| formula | symmetry | case | method | remark | E$_{form}$ [eV per atom] | experiment |
|---|---|---|---|---|---|---|
| monoclinic ordered PbS$_{0.25}$Se$_{0.5}$Te$_{0.25}$ | #10 | - | vdW-DF-cx | doubtful: it includes the strain energy of another functional's geometry | -0.51 | - |
| tetragonal CSe$_{2}$ (carbon diselenide) | #136 | starting from the P42/mnm structure | r2SCAN+rVV10 | doubtful: it includes the strain energy of another functional's geometry | 0.71 | - |
| Ni5Ge | C2/m | - | r2SCAN | - | -0.13 | - |
| tetragonal Zr$_{2}$NiZn | #123 | - | r2SCAN | - | -0.30 | - |
| cubic GaVF$_{3}$ | #221 | - | r2SCAN+U | - | -2.38 | - |
| orthorhombic PtCuSb | #64 | - | r2SCAN | - | -0.25 | - |
| monoclinic LaMnSiO$_{5}$ | #15 | - | r2SCAN | - | -3.05 | - |
| orthorhombic CoNi$_{2}$Cu$_{3}$Zn$_{3}$Al$_{3}$ | #35 | - | SevenNet-0 (machine-learned potential) | - | -0.31 | - |
| monoclinic MgAs$_{4}$ | #14 | - | r2SCAN | - | -0.31 | MgAs4 (P41212): formation enthalpy -126 kJ/mol (298 K) |
| orthorhombic Sc$_{6}$Zn$_{5}$Si | #65 | - | r2SCAN | - | -0.46 | - |
| rhombohedral PtGaAl | #166 | - | r2SCAN | - | -0.80 | - |
| monoclinic In$_{5}$AlN$_{6}$ | #6 | - | PET-MAD-S 1.6 (machine-learned potential) | - | -0.32 | - |
| rhombohedral ordered Sc$_{0.2}$In$_{0.4}$Al$_{0.4}$N | #160 | - | PBEsol | - | -0.85 | - |
| Mo3S7 | C2 | - | r2SCAN+rVV10 | - | -0.88 | - |
| triclinic Ca$_{16}$AuTi$_{15}$O$_{48}$ | #1 | - | r2SCANh | - | -3.30 | - |
| rhombohedral ZrRh$_{4}$Ga$_{3}$ | #166 | - | PBEsol | - | -0.78 | - |
| ilmenite-type zinc metastannate | #148 | - | r2SCAN | - | -1.72 | - |
| hexagonal Hf$_{2}$AgZn$_{6}$ | #191 | - | r2SCAN | - | -0.17 | - |
| monoclinic TiSn$_{3}$S$_{2}$Se$_{6}$ | #8 | - | MS-B86bl | doubtful: it includes the strain energy of another functional's geometry | -0.48 | - |
| orthorhombic Cu$_{2}$ZnSiTe$_{4}$ | #31 | - | r2SCAN | - | -0.23 | - |
| tetragonal Mg$_{2}$PdAgAu$_{4}$ | #123 | - | r2SCAN | - | -0.42 | - |
| MoSi2-type FeAl$_{2}$ | #139 | - | r2SCAN | - | -0.26 | FeAl2 (P-1): formation enthalpy -81.46 kJ/mol (298 K) |
| tetragonal ordered Cs$_{0.5}$Li$_{0.5}$Br$_{0.5}$Cl$_{0.5}$ | #129 | - | r2SCAN+rVV10 | - | -2.07 | - |
| rhombohedral Na$_{3}$Sc$_{3}$CrSe$_{8}$ | #166 | - | r2SCAN | - | -1.56 | - |
| trigonal Zn$_{3}$Sb$_{2}$ (trizinc diantimonide) | #164 | - | MACE-MPA-0 (machine-learned potential) | - | 0.04 | Zn3Sb2 (phase not stated): formation enthalpy -30.5 kJ/mol (298 K) |
| chrysoberyl (beryllium aluminum oxide) | - | - | r2SCAN+rVV10 | - | -3.30 | formation enthalpy -2301 kJ/mol (298 K, Kubaschewski's thermochemical tables) |
| tetragonal TiPd | #123 | - | r2SCAN | - | -0.55 | - |
| triclinic Ag$_{6}$CoF$_{12}$ | #2 | - | r2SCAN+U | - | -1.47 | - |
| SrCrO4 | P21/c | - | optB88-vdW | - | -2.67 | formation enthalpy -1435 kJ/mol (monoclinic) |
| tetragonal MgCu$_{4}$As$_{2}$ | #136 | - | r2SCAN | - | -0.15 | - |
| V2Rh | I4/mmm | - | rSCAN | doubtful: it includes the strain energy of another functional's geometry | -0.28 | - |
| Ba$_{2}$VAsO$_{7}$ | #2 | randomly substituted solid solution | r2SCAN | - | -2.67 | - |